When TaCu4Zn5 in P4/mmm is calculated with r2SCAN, the electric field gradient Vzz at Ta is 19.0 ×10²¹ V/m², the Ta-site field-gradient asymmetry parameter is 0.00, the magnitude of the Ta quadrupole coupling constant is 1460 MHz and the maximum tantalum nuclear quadrupole resonance (NQR) frequency is 313 MHz. When cubic InN (+2.4% biaxial strain in the (001) plane) is calculated with PBEsol, the softest optical mode frequency at q = 0 (negative if unstable) is 423.5 cm-1, the average lattice thermal conductivity at 300 K is 108.6 W/mK, the κ_lat ⊥ c at 300 K is 110.7 W/mK, the κL along the c axis at 300 K is 104.5 W/mK and the κl,avg (300 K, no isotope scattering) is 110.0 W/mK. Experimentally, unstrained InN (P63mc) has a thermal conductivity of 120 W/(m K) (295 K) and a thermal conductivity of 1.2 W/(cm K). Experimentally, unstrained InN (wurtzite, P63mc) has a thermal conductivity of 1 W/(cm K) (300 K). We ran PBE0 on the Mg-Be pair (Mg_B–Be_B) in hexagonal BN (remark: Be_B–Mg_B(-1) has rearranged away from the named sites; Be_B–Mg_B(-2) has rearranged away from the named sites) and found that its ε(−1/−2) − Ev is 2.93 eV. When BaPt6Ga4 in P-6m2 is calculated with r2SCAN, the width of the hyperbolic frequency range is 0.00 eV and the average interband dielectric loss factor ε″ over the 800–2500 nm band is 31. We ran r2SCAN+rVV10 with HSE06 band edges on a substitutional Cl impurity at the Se site in BiAl2Se4 in P4/nnc and found that its ε(+1/0) − Ev is 2.10 eV and its donor ionization energy (+1/0) is 0.92 eV. When BaMgIn3 in I4mm is calculated with r2SCAN, the ε′(633 nm) is -3.6 and the imaginary permittivity ε″ at 633 nm is 23. We ran r2SCAN on Mn7Ga3Al2 in P4/mmm and found that its maximum atomic magnetic moment μ_max is 3.80 Bohr magnetons, its μ0M is 0.00 T, its magnitude of the spin polarization at the Fermi level is 0.00 % and its min(E_non-FM) − EFM is -69 meV per magnetic atom. We ran v2-sregTM on Pb3InO in Pm-3m and found that its density of states N(E) averaged over approximately EF ± 0.2 eV is 0.335 states/eV per atom. When positive charge carriers (holes) in SeO2 in P212121 is calculated with HSE06 with spin–orbit coupling (remark: The holes are so heavy that they may hop rather than move in bands, which the calculation assumes), the thermopower at 300 K for a doping level of 1e+18 cm⁻³ is 809 μV/K, the thermopower at 300 K for a doping level of 1e+19 cm⁻³ is 611 μV/K, the thermopower at 300 K for a doping level of 1e+20 cm⁻³ is 412 μV/K and the thermopower at 300 K for a doping level of 1e+21 cm⁻³ is 213 μV/K. When ordered TiTa0.5Nb0.5 in Pmm2 (1 + 1 superlattice) is calculated with r2SCAN+SOC (remark: doubtful: it includes the strain energy of another functional's geometry), the formation energy from the elements is 0.1 eV atom⁻¹. When Ni2Cu4Al9 in P-3m1 is calculated with r2SCAN, the lattice parameter a is 4.085 Å, the unit-cell edge length c is 14.68 Å, the crystallographic density Dx is 4.808 g/cm3 and the mean nearest-neighbour distance is 2.421 Å. When a substitutional F impurity at the O site in Y3IrO6 in R-3 (site 18f at 0.04 0.21 0.4, in the growth that favours it most) is calculated with r2SCAN with HSE06 band edges, the defect formation energy with EF halfway between the VBM and CBM is 2.33 eV. We ran r2SCAN+U on BaCo(PO4)2 in R-3 (at 600 K) and found that its force from third-order IFCs as % of that from second-order IFCs at classical thermal displacements is 21, its percentage contribution of four-phonon processes to the scattering of heat-carrying phonons is 11 and its 100 × κC/(κP + κC) is 16. We ran r2SCAN on Sr2CuSi3 in Fmmm and found that its shear modulus of elasticity is 54.0 GPa, its elastic modulus (E) is 128 GPa, its Poisson's ratio (μ) is 0.18, its crystallographic density Dx is 3.96 g/cm3, its bulk modulus −V(∂P/∂V) is 65.0 GPa and its universal anisotropy is 0.40. We ran r2SCAN on MnBe3 in Pmm2 and found that its shear modulus of elasticity is 145 GPa and its elastic modulus (E) is 301 GPa. We ran r2SCAN on MgPt6In in P4/mmm and found that its Pt 5d orbital occupancy per atom is 9.0, its normalized first moment of the occupied Pt 5d projected density of states about EF is -3.21 eV, its In 5s orbital occupancy per atom is 1.2, its normalized first moment of the occupied In 5s projected density of states about EF is -6.23 eV, its In 5p orbital occupancy per atom is 2.1 and its normalized first moment of the occupied In 5p projected density of states about EF is -4.73 eV.